According to r2SCAN, Eu3Mg5Ge5 (#62) has a volume of 22.8 Å³/atom. According to rev-vdW-DF2, Li4NCl (#166) (under biaxial strain of -0.5% in the (0001) plane) has a volume of 12.8 Å³/atom. At the r2SCAN level, InAlPAs (#25) shows a volume of 24.2 Å³/atom. According to r2SCAN0, monoclinic WO2 has a volume of 10.9 Å³/atom. In experiments on it, the volume is 11.09 Å³/atom (diffraction). According to r2SCAN, CaScIn2 (#225) has a volume of 25.0 Å³/atom. According to r2SCAN+rVV10, RhNb2O7 (#127) has a volume of 12.7 Å³/atom. According to r2SCAN, MnCoRhZn (F-43m) has a volume of 12.9 Å³/atom. According to HSE06, ZnMnTi2O6 (R3) has a volume of 10.6 Å³/atom.